First-principles data

Task: estimate the DFT (r2SCAN) result for cubic Ga1 Sc2 Zn1 (space group Fm-3m).
Answer: bulk modulus 85 GPa

Q: What does DFT (r2SCAN) give for In substituting for Zr in a sheet of ZrPtSSe3 (1 in 6) (remark: doubtful)?
A: The work function is 5.80 eV.

Q: What does DFT (r2SCAN) give for trigonal Cu7 Pt4 Rh1 (space group P-3m1)?
A: The states at the Fermi level per eV per atom of its element (Rh 4d) is 1.49, the states at the Fermi level per eV per atom of its element (Pt 5d) is 0.50 and the states at the Fermi level per eV per atom of its element (Cu 3d) is 0.14.

Q: What does r2SCAN with HSE06's shift give for Si0.64Zr0.2Ge0.16O2 glass (remark: a learned potential made the glass)?
A: The calculated Tauc gap is 5.991 eV and the refractive index at 633 nm is 1.622.

Q: What does hybrid DFT (HSE06) give for monoclinic Hf1 In1 O6 Sr2 (space group P21/c)?
A: The calculated gap of one spin is 6.00 eV.

Task: estimate the DFT (r2SCAN) result for tetragonal Cu1 In5 Y1 (space group P4/mmm).
Answer: bulk modulus 64 GPa

Q: What does DFT (r2SCAN) give for orthorhombic Ga1 Mg2 N4 Ta1 (space group Pmn21) (at 300 K)?
A: The lattice thermal conductivity (a) is 59 W/(m K), the lattice thermal conductivity (b) is 40 W/(m K) and the lattice thermal conductivity (c) is 46 W/(m K).

Task: estimate the r2SCAN with HSE06 band edges result for Tb on Ba's site in BaZnGaF7 (space group P21/c).
Answer: unpaired electrons outside 4f shells (charge +1) 0.00, unpaired electrons outside 4f shells (charge 0) 1 and unpaired electrons outside 4f shells (charge -1) 0.00

Q: What does r2SCAN+rVV10 give for cubic Hg1 Se2 (space group Pa-3)?
A: The formation energy is -0.07 eV/atom.

Task: estimate the HSE06 + SOC result for In0.875Ga0.125As0.4375Sb0.5625/AlSb on InAs(001).
Answer: electron barrier from the first layer into the second 1.019 eV, hole barrier from the first layer into the second 0.318 eV, calculated first layer's gap 0.082 eV and calculated second layer's gap 1.419 eV

Task: estimate the DFT (r2SCAN) result for Nb2CAs MAX phase (space group P63/mmc).
Answer: resistivity at 300 K of a square wire 8 nm wide in r2SCAN, with any correction for spin-orbit coupling 25.9 μΩ cm, Drude lifetime of the electrons at 300 K in r2SCAN, with any correction for spin-orbit coupling 10.3 fs, phonon-limited resistivity at 77 K by Ziman's formula in r2SCAN, with any correction for spin-orbit coupling 1.85 μΩ cm, plasma energy in r2SCAN, with any correction for spin-orbit coupling 5.13 eV, rise of the phonon-limited resistivity with temperature at 300 K in r2SCAN, with any correction for spin-orbit coupling 0.411 % per K and ratio of the highest to the lowest resistivity by direction in r2SCAN, with any correction for spin-orbit coupling 1.37

Q: What does DFT (r2SCAN) give for hexagonal Al1 Lu1 Ni1 (space group P-62m)?
A: The resistivity rise at 300 K is 0.36 % per K, the resistivity at 77 K is 4.7 μΩ cm, the resistivity of 8nm wire along best of three axes at 300 K is 19 μΩ cm, the current weighted mean free path at 300 K is 4.7 nm, the Drude lifetime at 300 K is 9.1 fs and the electronic thermal conductivity by Wiedemann Franz at 300 K is 27 W/(m K).

Task: estimate the r2SCAN+rVV10 result for orthorhombic Zr2Se(100) with a fcc Al(111) overlayer.
Answer: work of separation 1.56 J/m², shortest distance across 2.53 Å and contact potential 0.151 eV

Experiment gives Te4 Ti5 (I4/m) a volume of 21.65 Å³/atom (diffraction).
Q: What does r2SCAN+rVV10 give for tetragonal Te4 Ti5 (space group I4/m)?
A: The volume is 22.4 Å³/atom.

Q: What does r2SCAN+rVV10 give for I4/mmm In(110) on P63/mmc Tc(0001)?
A: The work of separation is 2.64 J/m², the shortest distance across is 2.78 Å and the contact potential is -0.659 eV.

In the lab, Fe3Si (Fm-3m) shows a saturation moment per atom of 1.2 μB (saturation magnetization).
Task: estimate the OFR2 result for D03 triiron silicide.
Answer: net magnetic moment 1.24 μB/atom